DFT results

| compound | space group | system | functional | volume [Å^3/atom] | lab value |
|---|---|---|---|---|---|
| orthorhombic intermetallic V5Al | Cmmm, #65 | - | DFT-r2SCAN | 13.9 | - |
| orthorhombic Al4CO4 | Cmc21, #36 | +2% uniaxial strain parallel to [010] | PET-MAD-S 1.6 (machine-learned potential) | 12.5 | unstrained Al4CO4 (Cmc21): volume = 12.46 Å³/atom (diffraction) |
| Nb5Mn | Cmmm | - | r²SCAN+rVV10 | 16.6 | - |
| hexagonal Hf4C2SbP | P-6m2, #187 | - | DFT-PBEsol | 15.8 | - |